At the Eliashberg theory (on r2SCAN's linear response, with PBEsol's spin-orbit correction) level, Sc3Sb2Se (space group Immm) shows a Sommerfeld coefficient γ in r2SCAN, with any correction for spin-orbit coupling of 6.29 mJ/(mol K²), a superconducting temperature by anisotropic Eliashberg theory in r2SCAN, with any correction for spin-orbit coupling of 0.0 K, an electron-phonon coupling λ of 0.24, a superconducting temperature by isotropic Eliashberg theory of 0.0 K, a product of λ and the phonons' mean square energy in r2SCAN, with any correction for spin-orbit coupling of 100 meV² and a logarithmic mean energy of the phonons that couple in r2SCAN, with any correction for spin-orbit coupling of 18.2 meV.

According to PBEsol+DMFT, Ni2Pt2Pd3Fe3 (space group Pm, #6) has a largest lasting moment of a d shell in the paramagnet of 2.751 μB and a largest instantaneous moment of a d shell of 2.907 μB.

At the r2SCAN+rVV10 level, P4/nmm SnO(001) on F-43m CdS(100) shows a work of separation of 0.29 J/m², a shortest distance across of 3.09 Å and an interface dipole of -0.81 eV.

At the r²SCAN level, Ag14ZnSb (space group Amm2) shows a volume of 18 Å³/atom.

According to HSE, WFeRa2O6 (space group I4/mmm, #139) has a calculated band gap of 2.4 eV.

According to r2SCAN+rVV10, CdMgSe2 (space group I-42d, #122) has a magnetic moment of 0.0 μB/atom.

According to r2SCAN and r2SCAN+rVV10, BiBaNa (space group P-62m, #189) has a refractive indices for light polarised (across c) of 3.071 and a refractive indices for light polarised (along c) of 3.114.

At the r²SCAN level, Ni2V3N (space group P4132, #213) shows an electrons per atom (filled shells, V 3d) of 3.8, a band centre from the Fermi level (filled shells, V 3d) of -2.14 eV, an electrons per atom (filled shells, Ni 3d) of 8.8, a band centre from the Fermi level (filled shells, Ni 3d) of -2.20 eV, an electrons per atom (filled shells, N 2p) of 4.1 and a band centre from the Fermi level (filled shells, N 2p) of -5.94 eV.

At the r2SCAN+rVV10 with HSE06 band edges level, R-3m BaTiF6(10-10) on P-421m BaSe3(001) shows a valence offset (film less substrate) of -5.03 eV and a conduction offset (film less substrate) of -0.249 eV.

At the r²SCAN level, Pb3Zr5As (space group P63/mcm, #193) shows an elastic constant (C11) of 213 GPa, an elastic constant (C12) of 74.0 GPa, an elastic constant (C13) of 61.5 GPa, an elastic constant (C33) of 169 GPa and an elastic constant (C44) of 65.2 GPa.

At the r2SCAN+rVV10 level, C8H9NO2 (space group P21/c, #14) shows a volume of 9 Å³/atom.

According to r2SCAN+rVV10, Sr2BaNa3As2P (space group Amm2, #38) has a field gradient Vzz (Ba) of 10.5 ×10²¹ V/m², a field gradient's asymmetry (Ba) of 0.19, a quadrupole coupling size (Ba) of 59.9 MHz, a highest NQR line (Ba) of 30.1 MHz, a field gradient Vzz (Sr) of 5.23 ×10²¹ V/m² and a field gradient's asymmetry (Sr) of 0.02.

At the a Pourbaix diagram (r2SCAN+rVV10, with tabulated energies of ions and oxides) level, alpha-stannous sulfide (pH: 7) shows a driving force to decompose in water at pH 7 and 1.23 V of 5.39 eV per atom, a share of its atoms other than O and H that dissolve or leave as gas at pH 7 and 1.23 V of 50 % and a volume of the solids with oxygen that it turns into at pH 7 and 1.23 V, over its own of 0.7.

According to r²SCAN, Sb2O8STe (space group P-1, #2) has an electron mass (at 23° from [110]) of 1.2 m_e, an electron mass (at 11° from [1−11]) of 2.2 m_e and an electron mass (at 14° from [1−1−1]) of 12 m_e.

According to r2SCAN with HSE06 band edges, Mg vacancy in Mg3WN4 (space group Pmn21) (site 2a at 0 0.16 0) has a unpaired electrons (charge -1) of 1 and a unpaired electrons (charge -2) of 0.00.

According to r2SCAN+rVV10, monoclinic diarsenic triselenide has a shear modulus of 13.4 GPa, a Young's modulus of 33.1 GPa, a Poisson ratio of 0.23, a density of 4.91 g/cm³, a hydrostatic bulk modulus of 16.3 GPa and a universal anisotropy index of 3.6. Experiment gives it a density of 4.85 g/cm³ (monoclinic, single crystal, 293 K). Experiment gives As2Se3 (amorphous) a shear modulus of 7 GPa, a Young's modulus of 18.5 GPa, a Poisson's ratio of 0.294 (298 K) and a bulk modulus of 14.37 GPa (298 K, adiabatic).

According to LAK, Ta4MoRuC2N4 (space group Cm) has a density of states within about 0.4 eV of the Fermi level of 0.397 states/eV per atom.

At the r2SCAN+rVV10 with HSE06 band edges level, monolayer PdSe2 contacted by Al(100) (remark: the sheet didn't stay whole; this method failed a lab check: a barrier's change between two contacts, against spectra) shows an electron barrier of 1.17 eV and a hole barrier of 1.07 eV.

At the r²SCAN level, Au4PdNb5 (space group P4/mmm, #123) shows a field gradient Vzz (Pd) of -2.63 ×10²¹ V/m², a field gradient's asymmetry (Pd) of 0.00, a quadrupole coupling size (Pd) of 42.0 MHz and a highest NQR line (Pd) of 12.6 MHz.

According to r2SCAN+rVV10, C12H11IO4 (space group P-1) has a bulk over shear modulus of 2.03, a longitudinal sound speed of 3.09 km/s, a transverse sound speed of 1.68 km/s, a mean sound speed of 1.88 km/s, a Debye temperature of 258 K and a minimum lattice thermal conductivity of 0.76 W/(m K).

According to DD-r2SCANH, calcium dioxide (space group Cmcm, #63) has a calculated smallest direct gap of 7.204 eV.

According to HSE, ErNaP2S6 (space group P-1, #2) (remark: 4f levels left out) has a calculated band gap of 3.6 eV.

According to PET-OMat-S (machine-learned potential), a neutral missing N atom (site 7 of 8) in AlGaIn6N8 (space group Pm, #6) (vs. pure elements, 32 atoms/cell) has a formation energy of 2.4 eV.

According to r2SCAN and r2SCAN+rVV10, MgAg2P2S6 (space group C2/c, #15) has a highest polar longitudinal frequency of 585 cm-1.

At the r2SCAN+rVV10 and r2SCAN level, CdTmCsTe3 (space group Cmcm, #63) shows an electron Frohlich coupling of 1.76, an electron polaron binding of 28 meV, an electron polaron mass of 0.70 m_e, a hole Frohlich coupling of 1.68, a hole polaron binding of 27 meV and a hole polaron mass of 0.61 m_e.

At the r2SCAN+rVV10 level, ReK2Br4F2 (space group C2/m, #12) shows an electron mass (along b) of 6.3 m_e and an electron mass (along c) of 7.9 m_e.

According to r2SCAN+rVV10 with HSE06 band edges, Ca2Ge(001) (Pnma) covered by Ca2Si(001) (Pnma) has a valence offset (film less substrate) of -0.110 eV and a conduction offset (film less substrate) of -0.128 eV.

According to GGA-PBEsol, Ga2Sc2YN5 (space group R-3m, #166) has a lowest optical phonon at the zone centre (negative if imaginary) of 76.58 cm⁻¹, a mean electronic relative permittivity of 9.463, a lattice thermal conductivity across the c axis at 300 K of 6.244 W/(m K) and a long-wavelength refractive index (mean over directions) of 3.076.

According to r2SCAN+U, a neutral missing Co atom in triple perovskite barium cobalt niobate (Co-rich regime) has a change of net moment of 1 μB.

According to r²SCAN, wurtzite ZnO (space group P63mc) has a rms displacement at 298 K (Zn, c) of 0.091 Å, a rms displacement at 298 K (Zn, perpendicular to c) of 0.085 Å, a rms displacement at 298 K (O, c) of 0.088 Å and a rms displacement at 298 K (O, perpendicular to c) of 0.083 Å.

At the r2SCAN+DMFT at 600 K with a fixed double counting level, CoMn3Pr2Ge4 (space group P-4m2, #115) (double counting: fixed, kelvin: 600) (remark: 4f levels left out) shows a magnetic ions' share of the states at the poorer edge of the gap by DMFT, taken as 0 if there is no gap or a wide band sets it of 0.00 %.

According to r2SCANh, MnNa2F6 (space group P-31m, #162) (ferromagnetic (11-20) sheets with alternating magnetization) has a magnetic moment of 0.0 μB/atom.